We ran r²SCAN on In4AlP4As in #44 (constrained to the Ga4AlP4As lattice) and found that its calculated Eg^dir is 1.638 eV.

When rutile vanadium dioxide in #136 (bands: r2scan, kelvin: 600) is calculated with r2SCAN+DMFT on the frontier bands at 600 K, paramagnetic, the paramagnetic gap from DMFT on the frontier bands is 0.0 eV. Experiment gives VO2 (P21/c) a band gap of 0.6 eV (298 K).

When Bi2HgSn2F4 in I4/mmm is calculated with HSE06 with spin-orbit coupling, the bandgap calculated using HSE06 with SOC is 0.00 eV and the HSE06 topological band gap is 0.00 eV.

We ran r²SCAN on LuCo2 in #141 and found that its total magnetic moment per atom is 0.76 μB per atom.

We ran GGA-PBE on Eu3O2(OH)2 in #166 and found that its atomic volume is 14.2 Å³/atom.

When KSnAs in P63mc is calculated with PET-OMAD-S (machine-learned potential), the second-order elastic constant C44 is 16.08 GPa, the isotropic Poisson ratio (VRH) is 0.258, the polycrystalline P-wave velocity is 3.352 km/s, the aggregate shear-wave velocity VS is 1.914 km/s and the elastic Debye temperature θD is 202.1 K.

When CuBeAs in F-43m is calculated with r2SCAN+rVV10, the atomic volume is 14.1 Å³/atom.

When perovskite CdVO3 in Pnma (double counting: following, kelvin: 600) is calculated with PBEsol+DMFT at 600 K, paramagnetic, the calculated paramagnetic-phase band gap from dynamical mean-field theory is 0.0 eV, the DMFT mass enhancement 1/Z is 2.1, the Sommerfeld constant per formula unit calculated within DMFT is 15.8 mJ/(mol K²), the largest screened local moment along one axis from paramagnetic DMFT is 0.6 μ_B and the max. local √⟨m_z²⟩ (DMFT) is 1.58 μ_B.

When sodium chloride is calculated with GGA-PBEsol, the polycrystalline P-wave velocity is 4.588 km/s, the aggregate shear-wave velocity VS is 2.634 km/s and the elastic Debye temperature θD is 310.6 K. Experiment gives it a longitudinal speed of sound of 4.666 km/s (isotropic speed), a transverse speed of sound of 2.612 km/s (rock salt, 300 K, Hill average of measured single-crystal constants, ultrasonic pulse) and a Debye temperature of 281 K (298 K, calorimetric, room temperature fit).

We ran GGA-PBEsol on K3NaMg4Sb4 in #107 (remark: doubtful) and found that its low-frequency dielectric constant is 14.7.

We ran GGA-PBE on CsZn4P3 in P4/mmm and found that its total magnetic moment per atom is 0.00 μB per atom.

We ran GGA-PBEsol on CoMnSe2 in I-42d and found that its largest atom-resolved magnetic moment is 3.59 μ_B, its μ_0M_s is 0.29 T and its magnitude of the spin polarization at the Fermi level is 100 %.

When RbTc2O3F3 in #43 is calculated with r2SCAN+rVV10, the total magnetic moment per atom is 0.00 μB per atom.

When LiRu2Sb in #225 is calculated with r²SCAN, the heat of formation is -0.12 eV/atom.

We ran r²SCAN on FeSi4P4 in P1 and found that its density ρ is 3.39 g/cm3, its decomposition energy (negative if stable) is -24 meV atom⁻¹ and its cohesive energy is 4.36 eV/atom.

We ran PBEsol+D3(BJ) on ZnO in F-43m (-4.5% uniaxial strain along [111], other dimensions held) and found that its calculated Eg^dir is 0.883 eV. Measurements on unstrained ZnO (zinc blende, F-43m) find a band gap of 3.27 eV.

We ran r2SCAN+U on CdMn4O5 in #166 and found that its largest atom-resolved magnetic moment is 4.26 μ_B, its μ_0M_s is 0.00 T and its energy by which FM order is favored over the best competing order is -57 meV per magnetic atom.

When LiBO2 in I-42d is calculated with r2SCANh, the calculated Eg is 9.06 eV. In the lab, LiBO2 (P21/c) shows an optical gap of 7.56 eV (vacuum-UV transmission cutoff).

When a neutral Cu interstitial in In3AlO6 in R3 (40-atom cell) is calculated with GGA-PBE, the maximum atomic displacement in the host lattice is 0.321 Å.

When Ca2PtCd in #225 is calculated with r²SCAN, the heat of formation is -0.60 eV/atom.

When chromium silicon telluride in #162 is calculated with r2SCAN+rVV10, the density ρ is 5.43 g/cm3 and the cohesive energy is 3.54 eV/atom. In the lab, CrSiTe3 (hexagonal, R-3) shows a density of 5.621 g/cm³ (calculated from X-ray cell).

We ran r2SCAN with spin-orbit coupling, self-consistent on KOsO3 in P63/mmc and found that its magnetic anisotropy constant K (r²SCAN, self-consistent) is -12.45 MJ/m³ and its magnetocrystalline anisotropy energy (MAE) per magnetic atom from self-consistent r²SCAN calculations is -5.177 meV.

When Sr2Fe2O5 in Ima2 (spins ferromagnetic) is calculated with r²SCAN, the calculated Eg is 0.00 eV. Experiment gives Sr2Fe2O5 (Ima2) a band gap of 2.0 eV (film, optical transmission edge).

We ran r²SCAN on K3Tl3As2 in #65 and found that its density ρ is 5.16 g/cm3, its decomposition energy (negative if stable) is 125 meV atom⁻¹, its cohesive energy is 2.06 eV/atom and its DOS(EF) is 0.52 per eV per atom.

We ran r²SCAN on ZnAl in #123 and found that its density ρ is 5.05 g/cm3, its decomposition energy (negative if stable) is 25 meV atom⁻¹, its cohesive energy is 2.51 eV/atom and its DOS(EF) is 0.31 per eV per atom.

We ran GGA-PBE on LaMn2B2 in #139 and found that its atomic volume is 14.4 Å³/atom.

We ran r²SCAN on CuGaBr4 in #112 and found that its heat of formation is -0.78 eV/atom.

When BaNi(BO3)2 in #148 is calculated with r2SCAN+U, the density ρ is 4.51 g/cm3 and the decomposition energy (negative if stable) is 107 meV atom⁻¹.

When Li3AgCr2O8 in #12 is calculated with r²SCAN, the total magnetic moment per atom is 0.00 μB per atom.

When Pt in Fm-3m is calculated with r²SCAN, the intrinsic resistivity at 300 K is 10.5 uOhm cm. In experiments on it, the resistivity is 10 μΩ cm (293 K, wire).

When Rb3Sb7 in #186 is calculated with r²SCAN, the heat of formation is -0.35 eV/atom.

We ran MACE-MPA-0 (machine-learned potential) on ordered Ta0.5Nb0.5N in #123 and found that its heat of formation is -0.91 eV/atom.